First-principles data

PET-OMAD-S (machine-learned potential) run on Cr3Si-type V3Ge finished: lowest optical phonon at the zone centre (negative if imaginary) = 136.5 cm⁻¹, mean linear thermal expansion coefficient at 300 K = 10.24 10⁻⁶/K, mean Grüneisen parameter at 300 K = 1.821, heat capacity at constant pressure at 300 K = 93.60 J/(mol K), entropy at 298.15 K = 110.84 J/(mol K); vs expt.: standard entropy = 114.4 J/(mol K) (cubic, 298 K)
PET-MAD, harmonic (on a structure that the potential relaxed and DFT didn't) run on SrAuGe (P-6m2) finished: ratio of the lowest phonon gap's upper edge to its lower (1 if there is no gap) by a learned potential = 1.29, zero-point energy by a learned potential = 20.0 meV per atom, vibrational entropy at 298 K by a learned potential = 132.0 J/(mol K), harmonic heat capacity at 298 K by a learned potential = 72.9 J/(mol K)
a learned potential, quasi-harmonic to first order, at constant pressure, on a structure that the potential relaxed and DFT didn't run on LuPdAs (Pnma) finished: heat capacity at constant pressure at 300 K by a learned potential = 73.8 J/(mol K)
a learned potential, quasi-harmonic to first order, at constant pressure, on a structure that the potential relaxed and DFT didn't run on Cs2Rb2OBr2 (I4/mmm, #139) finished: heat capacity at constant pressure at 300 K by a learned potential = 177.8 J/(mol K)
PET-OMAD-S (machine-learned potential) run on YRu2P2 (I4/mmm) finished: lowest optical phonon at the zone centre (negative if imaginary) = 127.0 cm⁻¹, mean linear thermal expansion coefficient at 300 K = 9.455 10⁻⁶/K, mean Grüneisen parameter at 300 K = 1.930, heat capacity at constant pressure at 300 K = 112.60 J/(mol K), entropy at 298.15 K = 132.80 J/(mol K)
PET-OMAD-S (machine-learned potential) run on Ga3P2N (P3m1, #156) finished: lowest optical phonon at the zone centre (negative if imaginary) = 67.15 cm⁻¹, mean linear thermal expansion coefficient at 300 K = 6.823 10⁻⁶/K, thermal expansion coefficient across the c axis at 300 K = 8.746 10⁻⁶/K, thermal expansion coefficient along the c axis at 300 K = 2.976 10⁻⁶/K, mean Grüneisen parameter at 300 K = 0.950, heat capacity at constant pressure at 300 K = 127.80 J/(mol K)
self-consistent phonons (a learned potential corrected by PBEsol, on DFT's structure as the potential relaxed it when warm) run on CaRhBeSi2 (P4/nmm), temperature: 300 finished: vibrational entropy at 300 K by SCPH in a potential corrected to PBEsol = 114.0 J/(mol K)
PET-MAD, harmonic, on a structure that the potential relaxed and DFT didn't run on TlYI4 (P-1, #2) finished: ratio of the lowest phonon gap's upper edge to its lower (1 if there is no gap) by a learned potential = 1.12, zero-point energy by a learned potential = 13.3 meV per atom, vibrational entropy at 298 K by a learned potential = 346.8 J/(mol K)
DFT (PBE) run on rock-salt niobium carbide (NbC) (Fm-3m, #225), at a pressure of 7.5 GPa finished: mean linear thermal expansion coefficient at 300 K = 5.387 10⁻⁶/K, mean Grüneisen parameter at 300 K = 1.922, heat capacity at constant pressure at 300 K = 37.44 J/(mol K), entropy at 298.15 K = 35.00 J/(mol K); vs expt.: NbC (B1, Fm-3m) at ambient pressure: heat capacity = 36.8 J/(mol K); NbC (Fm-3m) at ambient pressure: linear thermal expansion coefficient = 6.65 10⁻⁶/K (293 to 1373 K), standard entropy = 35.4 J/(mol K) (298 K)
PBEsol, harmonic run on NbOsSb (F-43m), element: Sb finished: ratio of the lowest phonon gap's upper edge to its lower (1 if there is no gap) by PBEsol = 1, zero-point energy by PBEsol = 31.8 meV per atom, vibrational entropy at 298 K by PBEsol = 96.3 J/(mol K), mean frequency of Sb's vibrations by PBEsol = 166 cm⁻¹, mean force constant of Sb by PBEsol = 216 N/m, root-mean-square displacement of Sb along one axis at 0 K by PBEsol = 0.031 Å
PET-MAD corrected by r2SCAN, by thermodynamic integration run on TiCu4 (Pnma, #62) finished: heat of fusion by a potential corrected by DFT = 69.5 kJ/mol, change of volume on melting by a potential corrected by DFT = 4.6 %, melting point = 1229 K; vs expt.: melting point = 885 °C, or 1158 K (β, incongruent, peritectic)
r2SCAN+rVV10, harmonic, at constant volume run on half-Heusler YNiSb finished: harmonic heat capacity at 298 K by r2SCAN = 71.4 J/(mol K)
PBEsol, quasi-harmonic to first order, at constant pressure, with the electrons' part, if any run on GdRh3B2 (P6/mmm, #191) finished: heat capacity at constant pressure at 300 K by PBEsol = 133.8 J/(mol K)
DFT (PBEsol) run on ordered Ta0.5Nb0.5C (P-3m1, #164) finished: entropy at 298.15 K = 41.00 J/(mol K)
a learned potential, quasi-harmonic to first order, at constant pressure, on a structure that the potential relaxed and DFT didn't run on W2Te3O15 (R-3c) finished: heat capacity at constant pressure at 300 K by a learned potential = 356 J/(mol K)
r2SCAN+rVV10, harmonic run on V2Os (I4/mmm) finished: ratio of the lowest phonon gap's upper edge to its lower (1 if there is no gap) by r2SCAN = 1.09, zero-point energy by r2SCAN = 43.7 meV per atom, vibrational entropy at 298 K by r2SCAN = 74.7 J/(mol K), harmonic heat capacity at 298 K by r2SCAN = 66.6 J/(mol K)
PET-OMAD-S (machine-learned potential) run on Na4H3F (Pm-3m, #221) (remark: doubtful) finished: mean linear thermal expansion coefficient at 300 K = 31.04 10⁻⁶/K, mean Grüneisen parameter at 300 K = 1.158, heat capacity at constant pressure at 300 K = 151.28 J/(mol K), entropy at 298.15 K = 167.60 J/(mol K)
harmonic phonons (r2SCAN+U, with PBE+U's Born charges) run on ilmenite-type NiMnO3 finished: ratio of the lowest phonon gap's upper edge to its lower (1 if there is no gap) by r2SCAN+U = 1.1, zero-point energy by r2SCAN+U = 76.7 meV per atom, vibrational entropy at 298 K by r2SCAN+U = 73.0 J/(mol K), harmonic heat capacity at 298 K by r2SCAN+U = 89.0 J/(mol K)
PBEsol, harmonic run on BaCeO3 (R-3) finished: ratio of the lowest phonon gap's upper edge to its lower (1 if there is no gap) by PBEsol = 1, zero-point energy by PBEsol = 45.2 meV per atom, vibrational entropy at 298 K by PBEsol = 140.0 J/(mol K), harmonic heat capacity at 298 K by PBEsol = 108.5 J/(mol K); vs expt.: BaCeO3 (Pnma): standard entropy = 144.3 J/(mol K) (298.15 K, calorimetry), heat capacity = 114.8 J/(mol K) (polycrystal, 298.15 K, adiabatic calorimetry)
PBEsol, quasi-harmonic to first order, at constant pressure, with the electrons' part, if any run on Li2CuZn3 (P-3m1, #164) finished: heat capacity at constant pressure at 300 K by PBEsol = 141.0 J/(mol K)
r2SCAN, quasi-harmonic to first order, at constant pressure, with the electrons' part, if any run on Li3In (Fm-3m, #225) finished: heat capacity at constant pressure at 300 K by r2SCAN = 93.6 J/(mol K)
a learned potential, quasi-harmonic to first order, at constant pressure, on a structure that the potential relaxed and DFT didn't run on Li5Pd6P6 (Im-3m) finished: heat capacity at constant pressure at 300 K by a learned potential = 389 J/(mol K)
PET-OMAD-S (machine-learned potential) run on rock-salt ScAs (Fm-3m), at 15 GPa finished: mean linear thermal expansion coefficient at 300 K = 6.053 10⁻⁶/K, mean Grüneisen parameter at 300 K = 1.267, heat capacity at constant pressure at 300 K = 45.00 J/(mol K), entropy at 298.15 K = 51.14 J/(mol K)
DFT (PBEsol) run on YPd2In (Fm-3m) finished: lowest optical phonon at the zone centre (negative if imaginary) = 80.92 cm⁻¹, mean linear thermal expansion coefficient at 300 K = 15.33 10⁻⁶/K, mean Grüneisen parameter at 300 K = 2.503, heat capacity at constant pressure at 300 K = 102.04 J/(mol K), entropy at 298.15 K = 175.04 J/(mol K)
PBEsol, quasi-harmonic to first order, at constant pressure, with the electrons' part, if any run on Zr3As (Pnma, #62) finished: heat capacity at constant pressure at 300 K by PBEsol = 97.6 J/(mol K)
PET-OMAD-S (machine-learned potential) run on zinc-blende AlAs (F-43m) finished: mean linear thermal expansion coefficient at 300 K = 3.966 10⁻⁶/K, mean Grüneisen parameter at 300 K = 0.499, heat capacity at constant pressure at 300 K = 44.38 J/(mol K), entropy at 298.15 K = 56.24 J/(mol K); vs expt.: linear thermal expansion coefficient = 5.2 10⁻⁶/K (sphalerite, 300 to 1100 K, mean, from lattice parameter data), Grüneisen parameter = 0.66 (high-temperature value, thermal expansion), heat capacity = 45.8 J/(mol K) (cubic, 300 K), standard entropy = 60.2 J/(mol K) (cubic, 298 K)
PBEsol+DMFT at 600 K, paramagnetic run on RuO2 (ruthenium dioxide) (Pa-3, #205) finished: mass enhancement by DMFT = 1.7, electronic heat capacity coefficient γ by DMFT, per formula unit = 9.4 mJ/(mol K²), largest instantaneous local moment along one axis by DMFT = 1.69 μB, paramagnet's largest lasting local moment along one axis by DMFT = 0.6 μB, paramagnet's gap by DMFT = 0.0 eV; vs expt.: RuO2 (P42/mnm): Sommerfeld coefficient = 5.13 mJ/(mol K²) (from 1.1 to 10 K, from the heat capacity, on a single crystal); RuO2 (rutile, P42/mnm): band gap = 0 eV (metallic, no gap)
DFT (PBEsol) run on B3 zinc oxide (ZnO) finished: mean linear thermal expansion coefficient at 300 K = 3.158 10⁻⁶/K, mean Grüneisen parameter at 300 K = 0.493, heat capacity at constant pressure at 300 K = 40.18 J/(mol K), entropy at 298.15 K = 45.28 J/(mol K); vs expt.: ZnO (P63mc): linear thermal expansion coefficient = 3 10⁻⁶/K (ceramic, 298 K, 0.5% porosity), Grüneisen parameter = 0.81; ZnO (zincite, P63mc): heat capacity = 40.25 J/(mol K) (298 K), standard entropy = 43.64 J/(mol K) (298 K)
PBEsol, quasi-harmonic to first order, at constant pressure, with the electrons' part, if any run on LaRu4P12 (Im-3, #204) finished: heat capacity at constant pressure at 300 K by PBEsol = 364 J/(mol K)
PBEsol, quasi-harmonic to first order, at constant pressure, with the electrons' part, if any run on Ru2Be3 (P4/mbm, #127) finished: heat capacity at constant pressure at 300 K by PBEsol = 93.5 J/(mol K)
self-consistent phonons (a learned potential corrected by r2SCAN, on DFT's structure as the potential relaxed it when warm) run on chalcopyrite CuInS2 (I-42d), temperature: 300 finished: vibrational free energy at 300 K by SCPH in a potential corrected to r2SCAN = -18.7 meV per atom, vibrational entropy at 300 K by SCPH in a potential corrected to r2SCAN = 132.8 J/(mol K), temperature from which it is stable by SCPH in a potential corrected to r2SCAN = 0.0 K
DFT (PBEsol) run on AlB2-type titanium diboride (TiB2) (P6/mmm, #191) finished: mean linear thermal expansion coefficient at 300 K = 4.640 10⁻⁶/K, mean Grüneisen parameter at 300 K = 1.286, heat capacity at constant pressure at 300 K = 43.38 J/(mol K), entropy at 298.15 K = 26.904 J/(mol K); vs expt.: linear thermal expansion coefficient = 8.1 10⁻⁶/K (commercial ceramic), heat capacity = 43.8 J/(mol K), standard entropy = 6.808 cal/(mol K) (298 K)